First-principles data

crystal  space group  system  functional  remark  result  observed
Cs2O13U2W2  P-1  -  DFT (r2SCAN)  -  average volume per atom 19 Å^3/atom  volume 18.64 Å³/atom (298 K, diffraction)
Bi3Pd12Sb  P4/mmm  -  DFT (r2SCAN)  -  reflectivity at 450 nm 63 %; reflectivity at 550 nm 65 %; reflectivity at 633 nm 66 %; reflectivity at 650 nm 66 %  -
Cl3GeH4N  R3  under 1 GPa pressure  evGW@r²SCAN  -  theoretical min. direct gap 4.534 eV  -
AgCu2PS4  I-42m  magnesium substitutional on copper  r²SCAN with HSE06 band edges  further charges may be stable  (-/+) transition level above the valence band 1.98 eV; (-/+) transition level below the conduction band 0.55 eV  -
Cs2Zn(SO4)2·6H2O Tutton's salt  -  -  DFT (r2SCAN)  -  principal component of the electric field gradient at the cesium site 2.87 ×10²¹ V/m²; Cs-site field-gradient asymmetry parameter 0.99; absolute value of the nuclear quadrupole coupling constant of cesium 0.238 MHz; position of the highest-frequency peak in the cesium NQR spectrum 0.046 MHz; principal component of the electric field gradient at the zinc site -2.84 ×10²¹ V/m²; Zn-site field-gradient asymmetry parameter 0.69  -
O1-CoO2  P-3m1  for T = 300 K  r²SCAN+U+rVV10  -  lattice thermal conductivity (k_L) 160 W/(m K); κ_lat without phonon-isotope scattering 160 W/(m K); lattice thermal conductivity including grain-boundary scattering (100 nm grains) 69 W/(m K); lattice thermal diffusivity 56 mm²/s; C_V 2.83 MJ/(m³ K); anharmonic linewidth/frequency (heat-capacity-weighted, %) 0.30  -
Mg4Pt2Y  P4_2/mnm  -  DFT (r2SCAN)  metallic, and in good metals electrons carry most of the heat  bulk-to-shear modulus ratio 2.77; speed of longitudinal sound waves 3.95 km s⁻¹; transverse sound velocity 1.95 km s⁻¹; Debye-averaged speed of sound 2.19 km s⁻¹; Debye temperature (Θ_D) 240 K; minimum lattice thermal conductivity 0.59 W/(m K)  -
Fm-3m MgS(100) on F-43m BN(100)  -  -  r²SCAN+rVV10  -  work of separation per unit area 2.16 J m-2; minimum interfacial distance 1.87 angstrom; interface dipole potential -0.12 eV  -
A15 Fe  -  +2.4% (001) biaxial strain  PBEsol+DMFT  -  largest persistent d-electron local moment in the paramagnet 2.032 μB; maximum short-time (τ = 0) d-shell moment 2.503 μB  -
P4PdSr3  Immm  -  DFT (r2SCAN)  -  ⟨q_Bader⟩(Sr) 1.42 e; ⟨q_Bader⟩(Pd) -0.24 e; ⟨q_Bader⟩(P) -1.01 e  -
Al-terminated V2AlC (0001) (211 MAX structure)–CuAu (101) interface  -  -  r²SCAN+rVV10  -  interface separation energy 3.26 J m-2; W_adh (upper limit 2 × metal surface energy) 2.81 J m-2; equilibrium contact angle 0 °; separation between the metal and substrate slabs 2.04 angstrom  -
Co3Ni  R-3m  +1.5% (0001) biaxial strain  AM05  -  theoretical VBM–CBM gap 0.0 eV  -
C3La2Ni5  P4/mbm  electron transport  r²SCAN+SOC  The undoped crystal's own electrons and holes change the coefficient by 10 μV/K or more up to 10²¹ per cm³ at 300 K, up to 10²¹ at 600 K and up to 10²¹ at 900 K, and the second set's often at heavier doping and lower temperature too. Those values, of which some even have their sign reversed, hang on the overlap, and on giving electrons and holes the same relaxation time. r2SCAN can close a real gap  thermoelectric power at 900 K and a carrier density of 1e+18 cm⁻³ 21 μV/K; thermoelectric power at 900 K and a carrier density of 1e+19 cm⁻³ 20 μV/K; thermoelectric power at 900 K and a carrier density of 1e+20 cm⁻³ 16 μV/K; thermoelectric power at 900 K and a carrier density of 1e+21 cm⁻³ -28 μV/K  -
monolayer SnO stacked on monolayer HfS3  -  -  HSE06 with r²SCAN's spin-orbit shift  -  theoretical energy gap of HfS3 1.94 eV; theoretical energy gap of SnO 3.96 eV  -
Pb3SnSe4  C2/m  -  DFT (PBEsol)  without LO-TO splitting  highest-frequency Γ mode without LO–TO splitting 143 cm⁻¹  -
NiV2O6  C2/m  -  r²SCAN+U  -  elastic constant C46 -5.4 GPa  -
Mg3CuSn  Pmma  -  DFT (r2SCAN)  -  ω_p 6.50 eV; rms Fermi velocity ⟨v_F²⟩^(1/2) 10.0 ×10⁵ m/s; ρ_0λ product 12.5 ×10⁻¹⁶ Ω m²; min. plasma freq. 5.46 eV; maximum plasma energy ħω_p 7.83 eV; resistivity–mean free path product along the best axis 9.46 ×10⁻¹⁶ Ω m²  -
C40 Si2V  -  -  HSE06+D3  -  formation energy -0.7 eV atom⁻¹  formation enthalpy -122.2 kJ/mol (hexagonal, 298 K)
BC2Mo2  Imm2  -  optPBE-vdW  -  average volume per atom 9 Å^3/atom  -
Ga2N4ScY  P4mm  -  DFT (r2SCAN)  doubtful  direction-averaged hole mass m_h (harmonic mean) 0.431 m_0  -
NPdSc3  Cmcm  -  DFT (r2SCAN)  -  density 5.09 g cm⁻³  -
CrO2Pd delafossite  -  -  DFT (r2SCAN)  -  shear elastic modulus 72 GPa; Young's modulus (Y) 192 GPa  -
Br7STa3  Cm  -  r²SCAN+rVV10  -  elastic constant C11 117 GPa; elastic constant C12 32.0 GPa; elastic constant C13 10.7 GPa; elastic constant C22 116 GPa; elastic constant C23 10.6 GPa; elastic constant C33 36.0 GPa  -
rhombohedral Al2O3 (01-12) covered by TiS3 (001), lattice match 2  -  -  r²SCAN+rVV10 with HSE06 band edges  -  valence band lineup (TiS3 measured from Al2O3) 1.72 eV; conduction band lineup (TiS3 measured from Al2O3) -5.39 eV  -
MnPdS3Se  Cm  +1.6% uniaxial strain parallel to [010]  M06-SX  -  largest local magnetic moment (spin contribution) 3.772 μB  -
Al9Co2  P2_1/c  -  DFT (r2SCAN)  -  ω_p 3.14 eV; rms Fermi velocity ⟨v_F²⟩^(1/2) 4.81 ×10⁵ m/s; ρ_0λ product 26.4 ×10⁻¹⁶ Ω m²; min. plasma freq. 2.41 eV; maximum plasma energy ħω_p 3.85 eV; resistivity–mean free path product along the best axis 18.4 ×10⁻¹⁶ Ω m²  -
MnNi12Si3  P4/mmm  -  DFT (r2SCAN)  -  elastic constant C11 326 GPa; elastic constant C12 168 GPa; elastic constant C13 173 GPa; elastic constant C33 322 GPa; elastic constant C44 145 GPa; elastic constant C66 140 GPa  -
MFM-300(V(IV)) (C16H6O10V2)  -  -  r²SCAN+rVV10  -  hull distance 181 meV per atom; cohesive energy 5.93 eV atom⁻¹; density 1.14 g cm⁻³  -
Be2S4Si  P2_1  -  hybrid DFT (HSE06)  -  theoretical direct band gap 3.84 eV  -
GeSnSrZn2  I4mm  -  DFT (r2SCAN)  -  colour parameter L* 78; colour parameter a* 1; b* coordinate in CIELAB colour space -7; C*_ab 7  -
Al3Ti  I4/mmm  -  DFT (r2SCAN)  -  zero-point volume expansion 0.67 % of volume; equilibrium volume at 300 K 15.78 Å^3/atom; ρ(300 K) 3.39 g cm⁻³; B_static 115 GPa; bulk modulus at 0 K 113 GPa; bulk modulus at 300 K 111 GPa  Al3Ti (tI8, I4/mmm): bulk modulus 105.6 GPa (polycrystal, average of single-crystal constants); Al3Ti (tetragonal, I4/mmm): density 3.37 g/cm³
AgAl3As2Te2  P-4m2  interstitial hydrogen, growth conditions giving the lowest defect formation energy  r²SCAN+rVV10 with HSE06 band edges  -  formation energy E_f of the defect with charge +1 for a Fermi level at the top of the valence band 1.35 eV; formation energy E_f of the defect with charge 0 for a Fermi level at the top of the valence band 1.77 eV; formation energy E_f of the defect with charge -1 for a Fermi level at the top of the valence band 1.97 eV  -